SnAlMo₆ (Pm3̄, no. 200) was studied in DFT (PBEsol), where its cell volume per atom equals 15.6 Å³/atom.
Within hybrid DFT (HSE06), NbSr₂Li₃P₄ (P3̄m1, no. 164) is found to have a cell volume per atom of 22.1 Å³/atom.
Ni4Rh2Cu3 (C2/m) was studied in DFT (r2SCAN), where its cell volume per atom equals 11.7 Å³/atom.
Within DFT (r2SCAN), NbRh4Ga3 (Pmma) is found to have a cell volume per atom of 14.2 Å³/atom.
Within DFT (PBEsol), InHg₂AgSe₄ (Ama2, no. 40) is found to have a cell volume per atom of 28.1 Å³/atom.
Ti3Ta3Si4 (Amm2) was studied in MS1, where its cell volume per atom equals 15.3 Å³/atom.
Within r2SCAN+SOC, Ca₄As₂HI (R3̄m, no. 166) is found to have a cell volume per atom of 26.7 Å³/atom.
Within DFT (r2SCAN), CuGa(SO4)2 (C2/m) is found to have a cell volume per atom of 12.6 Å³/atom.
Th₄AuSe₃ (I4/mmm, no. 139) was studied in r2SCAN+rVV10, where its cell volume per atom equals 26.7 Å³/atom.
Within DFT (r2SCAN), PdAgTeO₆ (P3̄1c, no. 163) is found to have a cell volume per atom of 12.2 Å³/atom.
Within r2SCAN+U, WCaF₅ (C2/c, no. 15) is found to have a cell volume per atom of 16.0 Å³/atom.
NbSi (Cmcm, no. 63) was studied in DFT (r2SCAN), where its cell volume per atom equals 15.3 Å³/atom.
Within r2SCAN+rVV10, PdAg₃YO₄ (Pnma, no. 62) is found to have a cell volume per atom of 14.6 Å³/atom.
Rh₅Hf (Cmmm, no. 65) (at 6 GPa) was studied in DFT (PBEsol), where its cell volume per atom equals 14.0 Å³/atom.
Within AM05, Pb₅Ge₃O₁₁ (P3, no. 143) is found to have a cell volume per atom of 17.5 Å³/atom. Measurements on it find a volume of 16.76 Å³/atom (diffraction).
Within r2SCAN+rVV10, NbFrBr₆ (C2/c, no. 15) is found to have a cell volume per atom of 33.1 Å³/atom.
Within DFT (r2SCAN), BaCN₂ (R3̄m, no. 166) is found to have a cell volume per atom of 20.4 Å³/atom.
Within r2SCAN+U+rVV10, MnCaCsCl₆ (C2, no. 5) is found to have a cell volume per atom of 32.5 Å³/atom.
CdVF6 (Fm-3m) (spins alternating (111) planes) was studied in DFT (PBEsol), where its cell volume per atom equals 16.6 Å³/atom.
Within MS-PBEl, Te (Pm3̄m, no. 221) is found to have a cell volume per atom of 31.7 Å³/atom. When Te (P3121) is measured, the volume is 33.99 Å³/atom (diffraction).
VLiBeO₄ (I4̄, no. 82) (+2.25% biaxial strain in the (100) plane) was studied in SevenNet-0 (machine-learned potential), where its cell volume per atom equals 12.0 Å³/atom.
Within DFT (r2SCAN), Ag₂SrSi₂ (P4/nmm, no. 129) is found to have a cell volume per atom of 20.4 Å³/atom. In the lab, Ag2SrSi2 (I4/mmm) shows a volume of 20.11 Å³/atom (diffraction).
Within DFT (PBEsol), Pd₂Ge (P6₃/mmc, no. 194) is found to have a cell volume per atom of 14.6 Å³/atom.
NiCo₁₄Ge (Amm2, no. 38) was studied in DFT (r2SCAN), where its cell volume per atom equals 10.8 Å³/atom.
Within DFT (r2SCAN), SnAg₂MgSe₄ (P4̄2m, no. 111) is found to have a cell volume per atom of 27.4 Å³/atom.
Within WC, VLiF₄ (Cmmm, no. 65) is found to have a cell volume per atom of 10.9 Å³/atom.
Within DFT (r2SCAN), Y4Ga2S (C2/m) is found to have a cell volume per atom of 24.7 Å³/atom.
Within rev-vdW-DF2, ZnS2C2Te6F6 (R-3) is found to have a cell volume per atom of 22.9 Å³/atom.
Within HSE12s, Ru₂YP₂ (I4/mmm, no. 139) is found to have a cell volume per atom of 15.2 Å³/atom.
MgSnF6 (Fm-3m) was studied in DFT (PBEsol), where its cell volume per atom equals 15.4 Å³/atom.
AlTi₇N₂ (Fm3̄m, no. 225) was studied in SevenNet-0 (machine-learned potential), where its cell volume per atom equals 14.5 Å³/atom.
Within PET-OMat-S (machine-learned potential), InNi₂Ti (P4/mmm, no. 123) is found to have a cell volume per atom of 14.7 Å³/atom.